Calculated properties

Formula; Symmetry; Case; Functional; Remark; Calculated E_gap [eV]; experiment
PrSiAs3; Pna2_1, #33; -; HSE; 4f levels left out; 0.00; -
WTlCsCl6; P312, #149; -; HSE; -; 1.29; -
Cm2Cl3; C2/m; -; HSE; -; 1.26; -
C12H10CuIN4; P-1, #2; -; r2SCAN+rVV10; -; 2.14; -
Ba(IO3)2·H2O; C2/c, #15; -; HSE; -; 5.32; -
In4Cu2Co; R-3m, #166; -; PBEsol+DMFT; -; 0.00; -
C18H17N3O; P2_1, #4; -; HSE; -; 3.71; -
C13H10BrN3; P21; -; HSE; -; 3.21; -
ordered In0.75Ga0.25P0.5As0.5; Cmm2, #35; -; r2SCAN0; -; 1.89; -
K2ReO3; P63/mcm; -; HSE; -; 3.32; -
Cr3Al2CuS8; R3m, #160; -; r²SCAN; -; 1.31; -
Co3Si; P6_3/mmc, #194; +1% (10-10) biaxial strain; r²SCAN; -; 0.00; unstrained Co3Si (phase not stated): band gap = 0 eV (metallic, no gap)
SnAgSr; P6_3/mmc, #194; at the lattice parameters of BaAgSn; r2SCAN+SOC; -; 0.00; -
ReTa5Cs6OCl4F30; P1, #1; -; HSE; -; 2.92; -
Cs2TlAgCl6; Fm-3m; -; HSE; -; 0.67; band gap = 1.96 eV (double perovskite, direct, parity-forbidden transition)
Y3P2Bi; P-3m1, #164; -; GGA-PBEsol; -; 0.00; -
ordered MgHf0.5Ti0.5O3; R3, #146; -; HSE; -; 5.55; -
PtAu3; P-6m2; (11-20) surface, 7.0 Å film; HISS; -; 0.00; -
orthorhombic zinc germanium dinitride; -; -; HSE; -; 3.30; band gap = 3.4 eV (beta-NaFeO2-type orthorhombic, powder, UV-vis diffuse reflectance)
ZnPd2Mg6; P-3m1, #164; -; GGA-PBEsol; -; 0.00; -
Rh5Sc3Si2; P4/mbm, #127; -; r²SCAN; -; 0.00; -
In4GeS3(100); Pmmn, #59; d_slab = 13.9 Å; HSE; -; 0.00; -
Fe2Co2Ni3; C2/m; -; HSE; -; 0.00; -
Pt4MgSr2As3; P-4m2, #115; -; r²SCAN; -; 0.00; -
PuFeTlO6; P-31c, #163; -; HSE; -; 2.18; -
Cu2SrGeSe4; Ama2, #40; -; DD-RSH-CAM with spin-orbit coupling; -; 2.18; -
CuPt6Zr; P4/mmm, #123; -; HSE12s; -; 0.00; -
RhMg2Ge2; C2/m, #12; -; r²SCAN; -; 0.00; -
ZnLaSi3; I-4m2, #119; -; HSE; -; 0.00; -
Cu3Pd4; C2/m, #12; -; r²SCAN; -; 0.00; -
HfNF; I4_1md, #109; -; r²SCAN; -; 3.32; -
InPbKCl6; P-31c, #163; -; HSE; -; 4.74; -